First-principles data

1. Li2ZrF6 (P-31m): SevenNet-0 (machine-learned potential) atomic volume 11.7 Å³ per atom; vs measured: volume = 11.12 Å³/atom (diffraction)
2. ZrGeO4 (I41/a): PBE0 atomic volume 10.4 Å³ per atom; vs measured: volume = 10.41 Å³/atom (diffraction)
3. CsGaBiH (P3m1): r²SCAN+rVV10 atomic volume 29.3 Å³ per atom
4. HoPdSb (P6₃mc, no. 186): r²SCAN atomic volume 22.2 Å³ per atom
5. PbHgSSe (Cm, no. 8): GGA-PBEsol atomic volume 25.2 Å³ per atom
6. Ti₆VFe₂Pt₃N₃ (C2/m, no. 12): GGA-PBEsol (remark: doubtful: it relaxed to a cell whose proportions differ from the given one's by over 8%) atomic volume 12.4 Å³ per atom
7. VCr (Fd-3m): r²SCAN atomic volume 12.4 Å³ per atom
8. Ba₂Re₆S₁₁ (R3̄c, no. 167): r²SCAN atomic volume 20.9 Å³ per atom; vs measured: volume = 20.41 Å³/atom (diffraction)
9. Cd2Zn2SeS3 (C2): r²SCAN+rVV10 atomic volume 22.7 Å³ per atom
10. KTa(PO₄)₂ (P3̄, no. 147): r²SCAN atomic volume 15.0 Å³ per atom
11. NiV2Se4 (P-3m1): r²SCAN+rVV10 atomic volume 19.0 Å³ per atom; vs measured: NiV2Se4 (C2/m): volume = 17.41 Å³/atom (diffraction)
12. LaMgZnIn (F4̄3m, no. 216): r²SCAN atomic volume 24.5 Å³ per atom
13. PaRhSbH (P3m1, no. 156): r²SCAN atomic volume 17.3 Å³ per atom
14. WAl5 (R32): GGA-PBEsol atomic volume 15.2 Å³ per atom
15. baria (P6₃/mmc, no. 194), at 2 GPa: r²SCAN atomic volume 24.1 Å³ per atom
16. Mg₃Zn₃S₂Te₄ (P1, no. 1): DFT-LDA atomic volume 26.5 Å³ per atom
17. Sc4Ru2PdIn (R-3m): r²SCAN atomic volume 17.9 Å³ per atom
18. Al₅P₃As₂ (C2, no. 5): GGA-PBEsol atomic volume 21.4 Å³ per atom
19. AgNbSe3 (Cmcm): GGA-PBEsol atomic volume 20.5 Å³ per atom
20. C₁₄H₄S₁₂ (P2₁, no. 4), -2.4% uniaxial strain along [100]: HSE06+D3 atomic volume 16.5 Å³ per atom; vs measured: unstrained C14H4S12 (P21): volume = 16.21 Å³/atom (210 K, diffraction)
21. HfNb₂Te₆ (C2/m, no. 12): r²SCAN+rVV10 atomic volume 28.0 Å³ per atom
22. YInCl6 (C2): r²SCAN+D3(BJ) atomic volume 28.1 Å³ per atom
23. Na₂NbI₆ (R3̄, no. 148): r²SCAN+rVV10 atomic volume 36.5 Å³ per atom
24. PtₓAg₁₋ₓS (x = 0.933) (P4₂/mmc, no. 131), chemically disordered alloy: r²SCAN atomic volume 18.9 Å³ per atom